First-principles data

## WMoSe4 in Cmm2, Nb on W's site
r2SCAN+rVV10 with HSE06 band edges results
transition level ε(0/-) measured from the VBM: 0.10 eV
transition level ε(0/-) measured down from the CBM: 1.40 eV

## amorphous Si69Ta21Al10 oxynitride with 20% N
HSE06 results
remark: a learned potential made the glass
theoretical electronic band gap taking tail states into account: 3.824 eV

## ordered Zr$_{0.25}$Ti$_{0.75}$N (1 0 0) in Pm$\bar{3}$m, #221
r2SCAN results
surface energy γ: 1.45 J/m²

## SrLa2P2N6 in P-1
r2SCAN shifted to the HSE06 gap results
refractive index n (λ → ∞): 2.28
ε$_{∞}$: 5.22
refractive index at a wavelength of 589 nm: 2.38
birefringence Δn at long wavelengths: 0.151
refractive-index anisotropy at 589 nm: 0.167
Abbe number (ν$_{d}$): 18

## CoSi (1 0 1) in P2$_{1}$/c, #14, no spin
r2SCAN results
surface energy γ: 2.18 J/m²

## ZnSiAsP in Cc, Si vacancy
r2SCAN with HSE06 band edges results
remark: further charges may be stable
transition level ε(3-/4-) measured from the VBM: 1.76 eV
transition level ε(3-/4-) measured down from the CBM: 0.05 eV

## ordered PtSb$_{0.75}$As$_{0.25}$ in P$\bar{6}$m2, #187
r2SCAN results
hyperbolic spectral bandwidth Δ(ħω): 0.00 eV
average interband dielectric loss factor ε″ over the 800–2500 nm band: 48

## Rb5H4Cl in Immm
r2SCAN+rVV10 shifted to the HSE06 gap results
refractive index n (λ → ∞): 1.59
ε$_{∞}$: 2.54
refractive index at a wavelength of 589 nm: 1.63
birefringence Δn at long wavelengths: 0.008
refractive-index anisotropy at 589 nm: 0.010
Abbe number (ν$_{d}$): 20

## amorphous Sb$_{32}$Te$_{68}$
r2SCAN+rVV10 results
remark: a learned potential made the glass
mean Born charge of Sb: 3.95 e
mean Born charge of Te: -1.86 e

## WTe2 in Pmn21
PBE0 results
theoretical E$_{g}$: 0.00 eV
lab value: WTe2 (1T' monolayer, Pmn21): band gap = 0.06 eV (monolayer, film, doped, ARPES)

## chalcostibite CuSbS$_{2}$
r2SCAN + SOC results
remark: The undoped crystal's own electrons and holes change the coefficient by 10 μV/K or more up to 10¹⁹ per cm³ at 900 K, and the second set's often at heavier doping and lower temperature too. Those values, of which some even have their sign reversed, hang on the gap, and on giving electrons and holes the same relaxation time. r2SCAN usually makes a gap too narrow
σ/τ (undoped, 600 K): 0.0014 ×10¹⁸ per Ω m s
σ/τ (undoped, 900 K): 0.060 ×10¹⁸ per Ω m s

## NaAg$_{3}$TiS$_{4}$ in P$\bar{4}$3m, #215
r2SCAN results
lowest zone-centre optic mode frequency (negative when imaginary): 34.45 cm^-1
average high-frequency dielectric constant: 5.011
n$_{∞}$ (orientational average): 2.239
linear birefringence (e-ray index minus o-ray index): 0.000

## Rb$_{2}$U$_{3}$IrO$_{12}$ in R$\bar{3}$m, #166
r2SCAN results
m$_{e}$*: 7.80 m₀

## LiYPtGe$_{2}$ in I$\bar{4}$m2, #119
r2SCAN results
DOS at the Fermi level: 0.29 per eV per atom

## La$_{3}$GaO$_{6}$ in Cmc2$_{1}$, #36, Zr$_\text{La}$ defect, site 4a at 0 0.11 0, in the growth that favours it most
r2SCAN with HSE06 band edges results
energy of defect formation with the Fermi level at the gap centre: 0.64 eV

## CsCu2Sc3Te6 in C2/m, (710) surface, ending in CuTe over CsSc3Te4, from the bulk band edges
HSE06 results
surface electron affinity (EA): 4.01 eV

## Cs$_{4}$SrPb$_{3}$F$_{12}$ in Im$\bar{3}$m, #229
r2SCAN results
DOS effective mass m$_{d}$* of the conduction band: 1.3 m₀
effective DOS N$_{c}$ (T = 300 K): 3.8e+19 cm⁻³
E$_{CB2}$ − E$_{CB1}$: 0.00 eV
hole mass: 0.67 m₀
valence-band density-of-states effective mass: 0.63 m₀
N$_{v}$ at 300 K: 1.3e+19 cm⁻³

## In$_{2}$TeSe$_{2}$ in I4$_{1}$md, #109
r2SCAN+rVV10 results
principal component of the electric field gradient at the indium site: -8.90 ×10²¹ V/m²
EFG asymmetry parameter η at the In site: 0.38
magnitude of C$_{Q}$(In): 166 MHz
highest nuclear quadrupole resonance frequency of indium: 27.4 MHz
principal component of the electric field gradient at the tellurium site: -55.4 ×10²¹ V/m²
EFG asymmetry parameter η at the Te site: 0.24

## GaB$_{2}$As$_{2}$Sb in Imm2, #44
r2SCAN results
D(E) averaged from about 0.2 eV below to about 0.2 eV above E$_{F}$: 0.070 states/eV per atom

## Ta$_{2}$NbB$_{4}$ in Immm, #71
r2SCAN results
incompressibility: 301 GPa

## Fe$_{7}$Si$_{4}$O$_{16}$ in P2$_{1}$/c, #14
Boltzmann equation in r2SCAN+U results
wave-like tunneling fraction of the lattice thermal conductivity at 300 K from the Boltzmann transport equation with r2SCAN+U: 15.59 %
mean relative phonon linewidth at 300 K (BTE, r2SCAN+U): 2.16 %

## LiAm2RuO6 in P21/c
r2SCAN results
magnetization: 0.90 T

## HfZrN$_{2}$O in I4mm, #107
PBEsol results
lowest zone-centre optic mode frequency (negative when imaginary): 167.6 cm^-1
average high-frequency dielectric constant: 5.670
n$_{∞}$ (orientational average): 2.381

## RbKAgSb in P2$_{1}$/m, #11
r2SCAN+rVV10 results
m$_{h}$* (⊥ ab plane): 2.2 m₀
hole eff. mass (b direction): 2.8 m₀
hole eff. mass (a direction): 5.4 m₀

## ordered Ba$_{0.5}$Sr$_{0.5}$AgTeF in P4mm, #99, v$_\text{F}$ defect
r2SCAN with HSE06 band edges results
no. of unpaired electrons for defect charge +1: 0.00
no. of unpaired electrons for defect charge 0: 1

## ZrSe$_{3}$ in Cmcm, #63
GFN1-xTB (tight binding) results
atomic volume: 22.1 A^3/atom
lab value: ZrSe3 (P21/m): volume = 23.74 Å³/atom (diffraction)

## Y2Pt in Pnma, Ag substituting for Pt, 1 in 8
r2SCAN+SOC results
remark: doubtful: it includes the strain energy of another functional's geometry
substitution energy: 2.36 eV

## CuScSe2 in C2/m
r2SCAN results
shear modulus: 34 GPa
modulus of elasticity: 86 GPa

## Ti$_{3}$Mo$_{5}$ in P4/mmm, #123
LDA results
remark: doubtful: it includes the strain energy of another functional's geometry
E$_{f}$: -0.14 eV atom⁻¹

## Ca2MgCu4Ga3 in C222, Au substituting for Cu (site 2 of 3), 1 in 12
HSE06 results
D(E) averaged from about 0.4 eV below to about 0.4 eV above E$_{F}$: 0.379 states/eV per atom

## InSn in P4/mmm
PBEsol results
ρλ along the c-axis: 8.226 10⁻¹⁶ Ω m²

## TiRhSi (1 0 0) in Pnma, #62, 6.2 Å film
r2SCAN results
surface energy γ: 2.44 J/m²